Calculated properties

[r2SCAN+U] PdNiLa2O6 (P2_1/c, No. 14): net magnetic moment = 0.00 μB per atom
[DFT-r2SCAN] Ga4Pd2CoY (R-3m, No. 166): net magnetic moment = 0.00 μB per atom
[r2SCAN+rVV10] D019 Ti3In (P63/mmc): net magnetic moment = 0.00 μB per atom
[DFT-r2SCAN] Cu5Pd3 (Cmmm, No. 65): net magnetic moment = 0.00 μB per atom
[r2SCAN+U] NiLiOF2 (P2_1/c, No. 14): net magnetic moment = 0.00 μB per atom
[DFT-r2SCAN] CuYOSe (P4/nmm, No. 129): net magnetic moment = 0.00 μB per atom
[r2SCAN+rVV10] Cu2TlSiSe4 (I-42m, No. 121): net magnetic moment = 0.00 μB per atom
[SCAN] niobium oxynitride (I4_1md, No. 109): net magnetic moment = 0.00 μB per atom
[DFT-r2SCAN] hexagonal manganese arsenide: net magnetic moment = 1.83 μB per atom [experiment: saturation moment per atom = 1.7 μB (hexagonal NiAs-type, single crystal, 0 K, magnetization)]
[DFT-r2SCAN] GaPt4Fe3 (Pmmm, No. 47): net magnetic moment = 1.35 μB per atom
[r2SCAN+U] Pd2Cu2O3 (I4_1/amd, No. 141): net magnetic moment = 0.00 μB per atom
[DFT-r2SCAN] Na4LiC2N7 (I4/mmm, No. 139): net magnetic moment = 0.00 μB per atom
[DFT-r2SCAN] AlCo2Pa2 (P4/mbm, No. 127): net magnetic moment = 0.00 μB per atom
[MS1] SnCoNi2 (F-43m, No. 216): net magnetic moment = 0.51 μB per atom
[PBE0] NiTa2O6 (P42/mnm): net magnetic moment = 0.22 μB per atom
[DFT-r2SCAN] Pd5Rh2Fe4 (C2/m, No. 12): net magnetic moment = 1.49 μB per atom
[r2SCAN+U] Sr2Co(SeO3)3 (P-1): net magnetic moment = 0.00 μB per atom
[DFT (LDA)] YB (P6_3/mmc, No. 194): net magnetic moment = 0.00 μB per atom
[DFT-r2SCAN] Pt3FeSc2Si4 (P-4m2, No. 115): net magnetic moment = 0.00 μB per atom
[DFT-r2SCAN] LaBaSi2 (Amm2, No. 38): net magnetic moment = 0.00 μB per atom
[DFT-r2SCAN] FeB-type titanium monosilicide (Pnma, No. 62): net magnetic moment = 0.00 μB per atom
[r2SCAN+rVV10] PuAuRbS3 (Cmcm, No. 63): net magnetic moment = 0.00 μB per atom
[optB86b-vdW] CoBr2 (P-3m1) (remark: in its own antiferromagnetic order): net magnetic moment = 0.00 μB per atom
[r2SCAN+rVV10] CrSbSe3 (Pnma): net magnetic moment = 0.60 μB per atom [experiment: net moment = 0.6 μB/atom (at 1.8 K, by magnetometry, on a polycrystal)]
[DFT-r2SCAN] ZnIrMg (Imma, No. 74) (remark: the magnetic order is undecided): net magnetic moment = 0.00 μB per atom
[DFT-r2SCAN] RhCoFe4 (C2/m, No. 12): net magnetic moment = 2.41 μB per atom
[DFT-r2SCAN] ordered TiTa2.5Nb0.5 (I4/mmm, No. 139): net magnetic moment = 0.00 μB per atom
[DFT-r2SCAN] Li2B3O4N (Pm, No. 6): net magnetic moment = 0.00 μB per atom
[r2SCAN+U] VTa2Ca2O8 (C2/c, No. 15): net magnetic moment = 0.00 μB per atom
[r2SCAN+rVV10] Cs2HfS4 (Cmcm): net magnetic moment = 0.00 μB per atom
[DFT-r2SCAN] Ir4Sn5In2Te6 (P1, No. 1): net magnetic moment = 0.00 μB per atom
[DFT-r2SCAN] FeCrAs2 (Pnnm, No. 58) (remark: the magnetic order is undecided): net magnetic moment = 1.40 μB per atom